When potassium hexachlorotechnetate (K<sub>2</sub>TcCl<sub>6</sub>) (space group Fm-3m) is calculated with HSE06+D3, the calculated E<sub>g</sub> (direct) is 3.23 eV and the mass density is 2.85 g/cm³. When marcasite-type ruthenium diarsenide (+2% biaxial strain in the (001) plane) is calculated with GW (G0W0 from PBEsol), the calculated energy gap is 0.71 eV. Experiment gives unstrained RuAs2 (Pnnm) a band gap of 0.8 eV (powder, 300 K, optical reflectance). When sodium tetrafluorobromate (NaBrF<sub>4</sub>) (space group I4/mcm) is calculated with TASK, the calculated direct–fundamental bandgap difference (TASK) is 0.00 eV. We ran SCAN on InN<sub>2</sub>Sc (space group P4/nmm) and found that its reciprocal of the direction-averaged inverse hole effective mass is 0.502 m_e. When NaPb<sub>2</sub>Pt<sub>3</sub> (space group P6<sub>3</sub>/mmc) is calculated with r²SCAN+rVV10, the mass density is 12.98 g/cm³, the energy relative to competing phases is 112 meV/atom, the cohesive energy per atom is 4.48 eV per atom and the Fermi-level density of states is 0.40 per eV per atom. We ran PET-OMAD-S+D3(BJ) (machine-learned potential) on a freestanding sheet of antimony selenide (Sb<sub>2</sub>Se<sub>3</sub>) (space group Pnma) (3 layers) and found that its energy of cleavage is 0.85 J/m2. When lanthanum hexaboride (LaB<sub>6</sub>) (space group Pm-3m) (at 10 GPa) is calculated with r²SCAN, the room-temperature resistivity is 5.6 micro-ohm cm. Experimentally, LaB6 (Pm-3m) at ambient pressure has a resistivity of 15 μΩ cm (300 K). When O<sub>3</sub>ScY (space group R3c) is calculated with LDA, the maximum phonon frequency at Γ (simulation cell) is 660.4 cm-1. When AuGePt<sub>4</sub>Sc (space group P4/mmm) is calculated with r²SCAN, the mass density is 15.82 g/cm³, the energy relative to competing phases is 14 meV/atom, the cohesive energy per atom is 5.64 eV per atom and the Fermi-level density of states is 0.22 per eV per atom. When Ca<sub>2</sub>F<sub>12</sub>Ni<sub>3</sub> (space group R-3) is calculated with r²SCAN+U (remark: the magnetic order is undecided), the net magnetization is 0.24 μ_B/atom. When F<sub>6</sub>MoNi (space group Fm-3m) is calculated with r²SCAN, the mass density is 3.65 g/cm³, the energy relative to competing phases is 36 meV/atom and the cohesive energy per atom is 4.44 eV per atom. When Cu2Sb-type MnAlGe (space group P4/nmm) is calculated with r²SCAN+rVV10, the net magnetization is 0.79 μ_B/atom. When MnAlGe (P4/nmm) is measured, the saturation moment per atom is 0.567 μB (Cu2Sb type, spontaneous moment). We ran r²SCAN on tetragonal PbTiO3 (space group P4mm) and found that its E<sub>f</sub> is -2.59 eV per atom. When it is measured, the formation enthalpy is -1195 kJ/mol (298 K). We ran r²SCAN on As<sub>3</sub>Ti<sub>4</sub> (space group I-43d) and found that its mass density is 6.15 g/cm³, its energy relative to competing phases is 38 meV/atom, its cohesive energy per atom is 4.90 eV per atom and its Fermi-level density of states is 0.84 per eV per atom. We ran r²SCAN+rVV10 on a sheet of SnO (space group Pmn21) (4 layers) and found that its energy of cleavage is 0.38 J/m2. When SnS, doped with 10^20.11 cm⁻³ Na, grown at 600 °C with anion share 1 is calculated with VASP (PBEsol with hybrid band edges), the log₁₀ of the hole density in cm⁻³ is 20.12, the E<sub>A</sub> − E<sub>V</sub> is 0.00140 eV, the log10 of the compensating charge concentration in cm⁻³ is 15.47, the log10 dopant solubility [cm^-3] is 20.41 and the solute supersaturation Δμ is -0.136 eV.